Task: estimate the HSE06 result for PrRbS2 (space group R-3m, rhombohedral) (remark: 4f levels left out).
Answer: theoretical direct band gap 3.58 eV

Task: estimate the HSE06 result for AlGdO3 (space group R-3c, rhombohedral).
Answer: theoretical direct band gap 6.57 eV
In experiments on AlGdO3 (Pnma), the optical gap is 7.08 eV (host exciton energy).

Q: What does HSE06 give for Gd2MoO9Ra3 (space group P-3m1, trigonal)?
A: The theoretical direct band gap is 3.16 eV and the theoretical band gap in the presence of spin-orbit coupling is 3.08 eV.

Q: What does HSE06 give for C5H6AgNO3 (space group P2_1, monoclinic)?
A: The theoretical direct band gap is 4.92 eV and the theoretical band gap in the presence of spin-orbit coupling is 4.84 eV.

Task: estimate the HSE06 result for SrRuO3 (space group P21/m).
Answer: theoretical direct band gap 2.67 eV

Q: What does HSE06 give for B2CdO6Sr2 (space group C2/m, monoclinic)?
A: The theoretical direct band gap is 5.00 eV and the theoretical band gap in the presence of spin-orbit coupling is 4.94 eV.

Task: estimate the HSE06 result for Ba2ReF8 (space group C2/m).
Answer: theoretical direct band gap 4.05 eV

Task: estimate the r2SCAN+D4 result for chalcopyrite AlCuTe2.
Answer: theoretical direct band gap 1.73 eV
As measured, it has a band gap of 2.06 eV.

Task: estimate the r2SCAN+U result for V2O3F (space group Imma).
Answer: theoretical direct band gap 0.54 eV

Q: What does HSE06 give for As2Cd2O7 (space group Fd-3m, cubic)?
A: The theoretical direct band gap is 0.93 eV, the density ρ is 6.97 g/cm³ and the E_hull (compound itself excluded from the hull) is 150 meV per atom.

Task: estimate the HSE06 result for Na2BaMnI6 (space group R3).
Answer: theoretical direct band gap 4.42 eV and theoretical band gap in the presence of spin-orbit coupling 4.12 eV

Q: What does HSE06 give for zincblende MgSe?
A: The theoretical direct band gap is 3.67 eV.
Experimentally, MgSe (F-43m) has a band gap of 4.05 eV (zinc blende, 300 K).

Task: estimate the r2SCAN+U result for CaMg4O12V3 (space group Cc, monoclinic).
Answer: theoretical direct band gap 1.21 eV

Task: estimate the HSE06 result for BaGeO6Te (space group P312, trigonal).
Answer: theoretical direct band gap 5.19 eV, theoretical band gap in the presence of spin-orbit coupling 5.02 eV and theoretical minimum direct band gap with spin-orbit coupling 5.17 eV

Q: What does HSE06 give for Br4CsGaZn (space group P2_1/m, monoclinic)?
A: The theoretical direct band gap is 4.01 eV and the theoretical band gap in the presence of spin-orbit coupling is 3.96 eV.

Q: What does HSE06 give for C22H22N2O6 (space group P-1, triclinic)?
A: The theoretical direct band gap is 4.95 eV and the theoretical band gap in the presence of spin-orbit coupling is 4.79 eV.

Task: estimate the HSE06 result for AlEuH6Na (space group F-43m, cubic).
Answer: theoretical direct band gap 2.01 eV

Q: What does HSE06 give for AuS2Sc (space group P2/c, monoclinic)?
A: The theoretical direct band gap is 2.53 eV, the theoretical band gap in the presence of spin-orbit coupling is 1.76 eV and the theoretical minimum direct band gap with spin-orbit coupling is 2.37 eV.

Task: estimate the HSE06 result for CuO3Se (space group Pbca, orthorhombic).
Answer: theoretical direct band gap 3.48 eV

Q: What does HSE06 give for Bi4MgTe7 (space group P-3m1)?
A: The theoretical direct band gap is 0.98 eV and the theoretical band gap in the presence of spin-orbit coupling is 0.07 eV.

Task: estimate the HSEsol result for CeP2S7Tl2 (space group P2_1/c, monoclinic).
Answer: theoretical direct band gap 3.13 eV

Q: What does r2SCANh give for CuNaSe2 (space group Pnnm, orthorhombic)?
A: The theoretical direct band gap is 1.57 eV, the density ρ is 4.49 g/cm³ and the E_hull (compound itself excluded from the hull) is 19 meV per atom.

Q: What does HSE06 give for FeNaS3Ti (space group P2_1/m, monoclinic)?
A: The theoretical direct band gap is 0.94 eV.

Task: estimate the HSE06 result for C19H14Cl2N2O (space group P-1, triclinic).
Answer: theoretical direct band gap 2.60 eV and theoretical band gap in the presence of spin-orbit coupling 2.57 eV